Calculations on tetragonal YIr3P in I4mm with r2SCAN meta-GGA yield a ρ(300 K) of 33 micro-ohm cm.
Calculations on orthorhombic Ca2AuZn2 in Immm with DFT (PBEsol) yield a ρ(300 K) of 18 micro-ohm cm.
With r2SCAN meta-GGA, we obtain for La3Rh2In3 in C2/m a ρ(300 K) of 69 micro-ohm cm.
With PBEsol+SOC, we obtain for tetragonal BaIr2GaAs in I4mm a ρ(300 K) of 28 micro-ohm cm.
Calculations on HfNi2Si2 in I4/mmm with r2SCAN meta-GGA yield a ρ(300 K) of 12 micro-ohm cm.
With r2SCAN meta-GGA, we obtain for Sr2PtZn in R3m a ρ(300 K) of 15 micro-ohm cm.
With r2SCAN meta-GGA, we obtain for Li3Ga in Fm-3m (remark: doubtful: two programs disagree under PBEsol) a ρ(300 K) of 14 micro-ohm cm.
Calculations on VRh3 in Pm-3m with r2SCAN meta-GGA yield a ρ(300 K) of 10 micro-ohm cm.
Calculations on Ti3ZnC2 MAX phase with DFT (PBEsol) yield a ρ(300 K) of 25 micro-ohm cm.
In the lab, AlRu (Pm-3m) shows a resistivity of 14.3 μΩ cm (polycrystal, 300 K, van der Pauw). With r2SCAN meta-GGA, we obtain for AlRu in P4/mmm a ρ(300 K) of 7 micro-ohm cm.
With DFT (PBEsol), we obtain for Y3C in R-3m a ρ(300 K) of 94 micro-ohm cm.
Calculations on tetragonal Ca2RhNiGe2 in P-4m2 with DFT (PBEsol) yield a ρ(300 K) of 50 micro-ohm cm.
Calculations on tetragonal CaLa4Te5 in I4/mmm with PBEsol+SOC yield a ρ(300 K) of 31 micro-ohm cm.
Calculations on tetragonal Rh2Zn3 in I4/mmm with r2SCAN meta-GGA yield a ρ(300 K) of 8 micro-ohm cm.